{"formula": "monoclinic Ga2O3", "expt.": "volume 10.44 Å³/atom (273 K, diffraction)", "xc": "LDA", "volume per atom [Å^3/atom]": 10.6}
{"formula": "AgTiZr", "sg": "Cm", "xc": "GGA-PBEsol", "volume per atom [Å^3/atom]": 18.5}
{"formula": "Ge1.5Si1.5N4", "sg": "P63/m", "case": "randomly substituted solid solution", "xc": "r²SCAN", "volume per atom [Å^3/atom]": 11.3}
{"formula": "NbWC2", "sg": "Amm2", "xc": "PET-OMat-S (machine-learned potential)", "volume per atom [Å^3/atom]": 11.1}
{"formula": "TlGeAsO6", "sg": "P312", "xc": "r²SCAN", "volume per atom [Å^3/atom]": 11.1}
{"formula": "K15Sc7Ir8O30", "sg": "Cm", "xc": "HSE06", "volume per atom [Å^3/atom]": 13.3}
{"formula": "CaGeP2", "sg": "I-42d", "xc": "r2SCAN+rVV10", "volume per atom [Å^3/atom]": 22.7}
{"formula": "CaBaSeTe", "sg": "Cm", "xc": "HSE06", "volume per atom [Å^3/atom]": 34.5}
{"formula": "Cr4SiSe8", "sg": "F-43m", "xc": "r²SCAN", "volume per atom [Å^3/atom]": 21.7}
{"formula": "zinc-blende CdTe", "case": "-1.6% uniaxial strain along [110]", "expt.": "unstrained CdTe (F-43m): volume 34.01 Å³/atom (diffraction)", "xc": "HSE06", "volume per atom [Å^3/atom]": 35.1}
{"formula": "B2 CoHf", "expt.": "volume 15.84 Å³/atom (diffraction)", "xc": "revPBE+D3", "volume per atom [Å^3/atom]": 15.3}
{"formula": "GeO2", "sg": "P-31m", "expt.": "GeO2 (P42/mnm): volume 9.21 Å³/atom (diffraction)", "xc": "r²SCAN", "volume per atom [Å^3/atom]": 9.1}
{"formula": "Ce3BeCrS7", "sg": "P63", "xc": "r²SCAN", "volume per atom [Å^3/atom]": 21.8}
{"formula": "Ta2GaSb3", "sg": "P-4m2", "xc": "r²SCAN", "volume per atom [Å^3/atom]": 20.4}
{"formula": "In4AuAg", "sg": "P-6m2", "case": "3 + 3 superlattice", "xc": "HSE12s", "volume per atom [Å^3/atom]": 23.0}
{"formula": "K3NbO(HF2)F5", "sg": "C2/c", "expt.": "volume 16.28 Å³/atom (diffraction)", "xc": "r²SCAN", "volume per atom [Å^3/atom]": 16.0}